Simulation summary

NaCl-type SrO (-0.8% uniaxial strain parallel to [111]) was studied in r²SCAN, where its volume equals 17.1 Å³ per atom. Experimentally, unstrained SrO (Fm-3m) has a volume of 17.18 Å³/atom (diffraction). Ti6Ru2CoNiCu2 (#107) was studied in MS0, where its volume equals 13.9 Å³ per atom. Within LDA, ordered ZnSe0.5Te0.5 (#160) is found to have a volume of 24.5 Å³ per atom. Within r²SCAN, thoreaulite (SnTa2O6) is found to have a volume of 13.0 Å³ per atom. As measured, SnTa2O6 (Cc) has a volume of 12.85 Å³/atom (diffraction). Within rVV10, ZrTaSe2Te2 (P-3m1) (at 0.5 GPa) is found to have a volume of 26.5 Å³ per atom. Within r2SCAN+U, Li4TiMoO6 (#5) is found to have a volume of 9.2 Å³ per atom. Within r²SCAN, FeZnGe (#47) is found to have a volume of 15.5 Å³ per atom. Rb2K2ZnP2 (#166) (+1.2% uniaxial strain parallel to [1-100]) was studied in LDA, where its volume equals 33.4 Å³ per atom. Within r²SCAN, Np3Te4 (#220) is found to have a volume of 30.7 Å³ per atom. Measurements on it find a volume of 29.71 Å³/atom (diffraction). Within HSE06+D3(BJ), C5H7N11O6 (P-1) (at 3 GPa) (remark: doubtful: the cell isn't fully relaxed) is found to have a volume of 8.8 Å³ per atom. Experimentally, C5H7N11O6 (P-1) at ambient pressure has a volume of 9.97 Å³/atom (150 K, diffraction). Within HSE, KSr2AsO (#123) is found to have a volume of 25.2 Å³ per atom. Within r²SCAN, SrHf2O5 (P1) is found to have a volume of 13.8 Å³ per atom.